DFT results

When anatase-type zirconia (space group I41/amd) is calculated with DFT-r2SCAN, the a-axis lattice constant is 4.015 Å, the lattice constant c is 10.71 Å, the ρ_calc is 4.741 g/cm^3, the mean nearest-neighbour (NN) spacing is 2.074 Å, the shortest O–neighbor distance in the first coordination shell is 2.074 Å and the longest O–neighbour distance in the first coordination sphere is 2.155 Å. When ZrO2 (phase not stated) is measured, the density is 6 g/cm³ (ceramic).

When the actinium rhodium hydride AcRhH6 (space group R-3m) ((0001) biaxial strain, ε = -1%) is calculated with DFT-HSE06, the a-axis lattice constant is 4.740 Å, the lattice constant c is 12.17 Å, the ρ_calc is 7.067 g/cm^3, the mean nearest-neighbour (NN) spacing is 1.762 Å, the shortest Rh–neighbor distance in the first coordination shell is 1.639 Å and the longest Rh–neighbour distance in the first coordination sphere is 1.639 Å.

We ran HSE06+D3 on C3H3N7O3 (space group P-1) (+0.8% biaxial strain in the (100) plane) and found that its a-axis lattice constant is 5.086 Å, its b-axis length is 7.818 Å, its lattice constant c is 9.483 Å, its ρ_calc is 1.727 g/cm^3, its mean nearest-neighbour (NN) spacing is 1.192 Å and its shortest H–neighbor distance in the first coordination shell is 1.027 Å.

We ran DFT-HSE06 on fergusonite yttrium niobate (space group C2/c) and found that its a-axis lattice constant is 7.035 Å, its b-axis length is 10.97 Å, its lattice constant c is 5.067 Å, its ρ_calc is 5.573 g/cm^3, its mean nearest-neighbour (NN) spacing is 1.943 Å and its conventional unit cell angle β is 131.5 °. When YNbO4 (C2/c) is measured, a = 7.645, b = 10.999, c = 5.317 Å (structure refinement by Weitzel & Schröcke, on the paper's own axes) and the density is 5.52 g/cm³.

When the magnesium cadmium mercury sulfide MgCd4HgS6 (space group Cm) is calculated with DFT-HSE06, the a-axis lattice constant is 15.27 Å, the b-axis length is 4.152 Å and the lattice constant c is 9.842 Å.

When Cs2SO4 (space group Pnma) is calculated with vdW-DF-cx, the a-axis lattice constant is 8.258 Å, the b-axis length is 6.210 Å and the lattice constant c is 10.885 Å. In the lab, it shows a = 8.239, b = 6.256, c = 10.937 Å (diffraction, on the paper's own axes).

When the Sc-Mn-Ni compound ScMn3Ni8 (space group P3m1) is calculated with DFT-r2SCAN, the a-axis lattice constant is 4.720 Å and the lattice constant c is 7.692 Å.

We ran DFT-HSE06 on ZnGa2SiAs4 (space group I-42m) and found that its a-axis lattice constant is 5.658 Å, its lattice constant c is 11.15 Å, its ρ_calc is 4.957 g/cm^3, its mean nearest-neighbour (NN) spacing is 2.403 Å and its average nearest-neighbor distance around Ga (CN = 4) is 2.458 Å.

When the molybdenum ruthenium iridium oxide MoRuIrO6 (space group P3m1) ((0001) biaxial strain, ε = -0.5%) is calculated with DFT-r2SCAN, the a-axis lattice constant is 3.463 Å, the lattice constant c is 8.339 Å, the ρ_calc is 9.302 g/cm^3, the mean nearest-neighbour (NN) spacing is 2.078 Å, the shortest O–neighbor distance in the first coordination shell is 2.039 Å and the longest O–neighbour distance in the first coordination sphere is 2.451 Å.

When the Sr-Pt-In compound SrPtIn4 (space group P21/m) is calculated with DFT-PBEsol, the a-axis lattice constant is 4.557 Å, the b-axis length is 7.433 Å and the lattice constant c is 8.790 Å.

We ran DFT-PBEsol on the Co-Ni compound Co7Ni5 (space group Pmm2) and found that its a-axis lattice constant is 2.445 Å, its b-axis length is 7.357 Å, its lattice constant c is 6.938 Å, its ρ_calc is 9.394 g/cm^3, its mean nearest-neighbour (NN) spacing is 2.439 Å and its shortest Ni–neighbor distance in the first coordination shell is 2.441 Å.

We ran DFT-r2SCAN on cinnabar-type CdTe (space group P3121) (+1% uniaxial strain along [1-100]) and found that its a-axis lattice constant is 4.593 Å, its lattice constant c is 10.43 Å, its ρ_calc is 6.314 g/cm^3, its mean nearest-neighbour (NN) spacing is 2.872 Å, its shortest Cd–neighbor distance in the first coordination shell is 2.869 Å and its longest Cd–neighbour distance in the first coordination sphere is 2.878 Å. Measurements on unstrained CdTe (phase not stated) find a density of 5.87 g/cm³ (4 K).